Computed values

[r²SCAN] orthorhombic AsAu₃Sn₄ [Cmmm, #65]: Im ε_inter at ħω = 0.5 eV = 170, Im ε_inter at ħω = 0.75 eV = 110, Im ε_inter at ħω = 1 eV = 86, Im ε_inter at ħω = 1.25 eV = 60, Im ε_inter at ħω = 1.5 eV = 42, Im ε_inter at ħω = 2 eV = 21
[r²SCAN] Sr3Ca2Al9 [R-3m]: formation enthalpy = -0.3 eV atom⁻¹
[r²SCAN] monoclinic GaNi₄Y₄ [C2/m, #12]: 450 nm reflectance = 54 %, 550 nm reflectance = 55 %, 633 nm reflectance = 57 %, 650 nm reflectance = 57 %
[LDA] cubic AgTiZn₂ [Fm3̄m, #225]: lowest ω_opt(Γ) (< 0 if imaginary) = 165.2 cm⁻¹
[r2SCAN+U+rVV10] tetragonal Cl₅Cs₃Mn [I4/mcm, #140]: DOS effective mass m_d* of the conduction band = 16 m0, N_C (300 K) = 1.7e+21 cm⁻³, ΔE to next CB (same spin) = 0.00 eV, m_h* = 6.2 m0, hole DOS mass m_dh = 8.4 m0, effective valence band density of states (300 K) = 6.1e+20 cm⁻³
[r2SCAN+SOC] orthorhombic Ca₃InP₃ [Pnma, #62], hole-type charge carriers: (S²σ/τ)_max at T = 300 K = 5.6 ×10¹⁰ W/(m K² s), (S²σ/τ)_max at T = 600 K = 13 ×10¹⁰ W/(m K² s), (S²σ/τ)_max at T = 900 K = 20 ×10¹⁰ W/(m K² s)
[r²SCAN] trigonal Ac₃Ga₅O₁₄Pb [P321, #150], evaluated at temperature T = 600 K: phononic part of the thermal conductivity = 1.0 W/(m·K), phonon thermal conductivity of the isotopically pure crystal = 1.0 W/(m·K), phonon thermal conductivity for a grain size of 100 nm = 0.99 W/(m·K), lattice contribution to the thermal diffusivity = 0.38 mm²/s, isochoric heat capacity per unit volume = 2.71 MJ/(m³ K), heat-capacity-weighted anharmonic phonon linewidth as a percentage of frequency = 7.6
[r2SCAN+rVV10] rhombohedral ordered Mg₀.₅Hg₀.₅Se₀.₅S₀.₅ [R3m, #160]: average Bader volume of Mg = 6.8 Å^3, average Bader volume of Hg = 25.8 Å^3, average Bader volume of Se = 32.5 Å^3, average Bader volume of S = 37.6 Å^3
[r2SCAN+rVV10 with HSE06 band edges] F4̄3m GaSb(110) with an I4̄2d AgGaTe₂(110) overlayer (remark: not checked against measurements): valence band offset E_v(AgGaTe₂) − E_v(GaSb) = -0.52 eV, conduction band offset E_c(AgGaTe₂) − E_c(GaSb) = -0.08 eV
[HSE06] cubic MoS₃Sr [Pm3̄m, #221], at a pressure of 1.5 GPa: V/N = 21 A^3/atom
[r²SCAN] LaY2Cu2Al7 [R-3m], (10-11) surface, ending in half a plane of La over Al: workfunction = 3.1 eV
[r2SCAN+rVV10] monoclinic As₂La₆S₃Sb [C2/m, #12]: formation enthalpy = -2.1 eV atom⁻¹
[HSE06] trigonal MoNi₂TiZn₂ [P3̄m1, #164]: lowest ω_opt(Γ) (< 0 if imaginary) = 99.78 cm⁻¹
[r2SCAN with HSE06 band edges] triclinic ordered Na₀.₅Li₀.₅BNH₅ [P1̄, #2], C-on-N substitution, 2i, frac. coords. 0.49 0.22 0.12, atomic μ fixed by the host's decomposition phases: midgap formation energy = 2.13 eV
[r²SCAN] monoclinic In₂Sr₃Zn₄ [C2/m, #12]: energy width ΔE of the hyperbolic window = 0.00 eV, mean imaginary part of the interband dielectric function from 800 to 2500 nm = 34
[r2SCAN+rVV10] trigonal ordered HgTe₀.₈Se₀.₂ [P3m1, #156] (remark: without spin-orbit coupling): calculated electronic band gap = 0.0 eV
[r2SCAN+rVV10] R3̄m SnSb₂Te₄(0001) covered by P3̄m1 Ge₂Sb₂Te₅(0001): work of separation W_sep = 0.343 J m⁻², closest atomic contact across the interface = 3.84 Å, potential step due to the interface dipole = 0.00997 eV
[r²SCAN] Y2InSi2 [P4/mbm]: absorption cross section per unit volume of a small sphere in water from 400 to 700 nm = 12 μm²/μm³, absorption cross section per unit volume of a small sphere in water from 700 to 1350 nm = 5.0 μm²/μm³
[r2SCAN+SOC] K2NiF4-type Ba₂O₄Pb, electrons as charge carriers: (S²σ/τ)_max at T = 300 K = 2.8 ×10¹⁰ W/(m K² s), (S²σ/τ)_max at T = 600 K = 7.9 ×10¹⁰ W/(m K² s), (S²σ/τ)_max at T = 900 K = 16 ×10¹⁰ W/(m K² s)
[HSE06] Li2CuO2F [C2/m]: calculated direct band gap = 2.92 eV, calculated E_g (with SOC) = 2.50 eV
[r²SCAN] Cd4ZnTe5 [I-4], temperature: 300: c-axis phonon thermal conductivity κ_ph at T = 300 K (Boltzmann transport equation, r²SCAN meta-GGA) = 4.22 W/(m·K)
[PBEsol] γ-Ge₃N₄ [Fd3̄m, #227], at a pressure of 10 GPa: lowest ω_opt(Γ) (< 0 if imaginary) = 154.2 cm⁻¹, relative permittivity ε_r (electronic contribution, averaged over directions) = 6.610, directionally averaged long-wavelength refractive index = 2.571, Δn (n_e − n_o) = 0.000; vs experiment: Ge3N4 (Fd-3m) at ambient pressure: refractive index 2.4 (Brillouin scattering combined with laser ultrasonics)
[r²SCAN] orthorhombic YbAl₃CmO₇ [Cmm2, #35]: DOS at the Fermi level = 0.27 per eV per atom
[r2SCAN+rVV10] Fr2PmAgBr6 [Fm-3m]: energy separation ΔE to the next valence band = 0.00 eV